DFT results

hexagonal BaMgCu2 (space group P63/mmc) / DFT (r2SCAN) / ε_2^inter(0.5 eV): 64 / ε_2^inter(0.75 eV): 36 / ε_2^inter(1 eV): 22 / ε_2^inter(1.25 eV): 16 / ε_2^inter(1.5 eV): 16 / ε_2^inter(2 eV): 8.0
LaAgZnF6 (space group P42nm) / DFT (r2SCAN) / energy above hull (E_hull): 128 meV/atom / atomization energy per atom: 4.51 eV/atom / volumetric mass density: 4.91 g/cc
Cu0.75Ag0.25AlSe2 (space group I-42d), random alloy / DFT (r2SCAN) / ΔH_f: -0.7 eV/atom
CdSe/Cd0.25Mg0.75Se on Zn0.125Cd0.875Se(001) / HSE06 + spin-orbit coupling / conduction band offset ΔE_c (positive if lower in the first layer): 0.907 eV / valence band offset ΔE_v (positive if lower in the second layer): 0.517 eV / calculated band gap of the first layer: 1.37 eV / calculated band gap of the second layer: 2.80 eV
half-Heusler ScPdSb, under biaxial strain of +1.5% in the (001) plane / HSE12 / calculated energy band gap: 0.4 eV [experimental value: unstrained ScPdSb (F-43m): band gap 0.23 eV]
rhombohedral AlSiP (space group R3m) / HSE06 + spin-orbit coupling / conductivity-to-relaxation-time ratio (undoped, a direction, 900 K): 0.00044 ×10¹⁸ per Ω m s / undoped electrical conductivity over relaxation time along the c axis at 900 K: 8e-05 ×10¹⁸ per Ω m s
stannite Cu2HgGeS4 (space group I-42m), -1% uniaxial strain along [100] / DFT (PBEsol) / cell volume per atom: 19 Å³ per atom [experimental value: unstrained Cu2HgGeS4 (I-42m): volume 19.84 Å³/atom (diffraction)]
AgZrTeO6 (space group C2/c) / DFT (r2SCAN) / cell volume per atom: 13 Å³ per atom
Ga3Al2P4Sb (space group R3m), -2.25% biaxial strain in the (11-20) plane / DFT (r2SCAN) / cell volume per atom: 21 Å³ per atom
Mo (space group Im-3m), -2.25% biaxial strain in the (111) plane, other dimensions held / spline MEAM (force field) / strain-induced change in total energy: 29.94 meV/atom / average in-plane stress (tensile positive): -14.52 GPa
Bi2P4O13 (space group C2/c), Sn on Bi's site, in the growth that favours it most / r2SCAN with HSE06 band edges (remark: further charges may be stable) / E_f(q = +1, E_F = E_VBM): -1.25 eV / E_f(q = 0, E_F = E_VBM): 1.56 eV / E_f(q = -1, E_F = E_VBM): 4.26 eV
triclinic Re2Sb4O13 (space group P-1) / r2SCAN+rVV10 / m*_e (∥ layers): 3.1 mₑ / m_e* (DOS): 5.3 mₑ / effective conduction band density of states (300 K): 3.1e+20 cm⁻³ / energy offset of the second conduction band from the first: 0.01 eV / effective mass of holes: 2.5 mₑ / in-plane m_h*: 4.0 mₑ